compound	space group	system	theory	remark	result	measured
CuAlTe2	I-42d	at 300 K	r2SCAN+rVV10	-	lattice thermal conductivity (a) 11 W/(m K); lattice thermal conductivity (b) 11 W/(m K); lattice thermal conductivity (c) 11 W/(m K)	thermal conductivity = 5.6 W/(m K) (300 K, less the electrons' part), thermal conductivity = 0.032 W/(cm K), or 3.2 W/(m K) (chalcopyrite)
Ba2TiOF6	Cc	at 300 K	r2SCAN	-	lattice thermal conductivity 1.5 W/(m K); isotopically pure lattice thermal conductivity 1.5 W/(m K); lattice thermal conductivity in 100 nm grains 1.3 W/(m K); lattice thermal diffusivity 0.63 mm²/s; isochoric heat capacity 2.32 MJ/(m³ K); heat capacity weighted anharmonic linewidth percent of frequency 4.7	-
VSe3	P21/m	at 300 K	r2SCAN+rVV10	-	lattice thermal conductivity (a) 0.86 W/(m K); lattice thermal conductivity (b) 8.1 W/(m K); lattice thermal conductivity (c) 1.1 W/(m K)	-
Te	R-3	at 300 K	r2SCAN+rVV10	-	lattice thermal conductivity (a) 1.5 W/(m K); lattice thermal conductivity (b) 1.5 W/(m K); lattice thermal conductivity (c) 0.64 W/(m K)	Te (P3121): thermal conductivity = 2 W/(m K) (single crystal, in the basal plane), thermal conductivity = 3.3 W/(m K) (single crystal, along c)
CaLaAgTe3	P21/m	at 300 K	r2SCAN+rVV10	-	lattice thermal conductivity (a) 1.2 W/(m K); lattice thermal conductivity (b) 2.0 W/(m K); lattice thermal conductivity (c) 1.1 W/(m K)	-
ordered Mg0.5Hg0.5Se	Cm	at 300 K	r2SCAN+rVV10	-	lattice thermal conductivity 1.3 W/(m K); isotopically pure lattice thermal conductivity 1.3 W/(m K); lattice thermal conductivity in 100 nm grains 1.0 W/(m K); lattice thermal diffusivity 0.81 mm²/s; isochoric heat capacity 1.58 MJ/(m³ K); heat capacity weighted anharmonic linewidth percent of frequency 5.6	-
ScSiTe3	P-31m	at 600 K	r2SCAN+rVV10	-	lattice thermal conductivity 2.4 W/(m K); isotopically pure lattice thermal conductivity 2.4 W/(m K); lattice thermal conductivity in 100 nm grains 1.7 W/(m K); lattice thermal diffusivity 1.8 mm²/s; isochoric heat capacity 1.33 MJ/(m³ K); heat capacity weighted anharmonic linewidth percent of frequency 2.7	-
Al2Te5	I4/m	at 300 K	r2SCAN+rVV10	-	lattice thermal conductivity 3.2 W/(m K); isotopically pure lattice thermal conductivity 3.3 W/(m K); lattice thermal conductivity in 100 nm grains 1.9 W/(m K); lattice thermal diffusivity 2.6 mm²/s; isochoric heat capacity 1.23 MJ/(m³ K); heat capacity weighted anharmonic linewidth percent of frequency 1.0	-
CuAu-type NiPt	-	at 600 K	r2SCAN	metallic, and in good metals electrons carry most of the heat; by PBEsol, their part is 170 W/(m K) at 300 K; the lattice part leaves out scattering by electrons, so may be too high	lattice thermal conductivity (a) 3.4 W/(m K); lattice thermal conductivity (b) 3.4 W/(m K); lattice thermal conductivity (c) 2.4 W/(m K)	-
herderite (CaBe(PO4)F)	-	at 300 K	r2SCAN	-	lattice thermal conductivity 3.9 W/(m K); isotopically pure lattice thermal conductivity 3.9 W/(m K); lattice thermal conductivity in 100 nm grains 3.2 W/(m K); lattice thermal diffusivity 1.6 mm²/s; isochoric heat capacity 2.40 MJ/(m³ K); heat capacity weighted anharmonic linewidth percent of frequency 1.5	-
MgSnP2	I-42d	at 300 K	r2SCAN	-	lattice thermal conductivity (a) 18 W/(m K); lattice thermal conductivity (b) 18 W/(m K); lattice thermal conductivity (c) 22 W/(m K)	-
LiLa2SbO6	P21/c	at 300 K	r2SCAN	-	lattice thermal conductivity (a) 2.9 W/(m K); lattice thermal conductivity (b) 2.0 W/(m K); lattice thermal conductivity (c) 2.7 W/(m K)	-